r2SCAN+U gives Cl<sub>6</sub>MnNb [P-31c] (remark: without LO-TO splitting) a highest zone-center phonon of 352 cm⁻¹. HSE06+D3(BJ) predicts that α-mercuric sulfide ((11-20) plane strained biaxially by -0.8%) (remark: without LO-TO splitting) has a highest zone-center phonon of 349 cm⁻¹. Experimentally, unstrained HgS (cinnabar, P3121) has a highest zone-centre phonon of 347.6 cm⁻¹ (powder, Raman spectroscopy). HSE06+D3(BJ) gives PtS<sub>6</sub>TiZr [P3m1] (remark: without LO-TO splitting) a highest zone-center phonon of 397 cm⁻¹. r2SCAN+rVV10 predicts that BaMgBiF [P4/nmm] (remark: without LO-TO splitting) has a highest zone-center phonon of 274 cm⁻¹.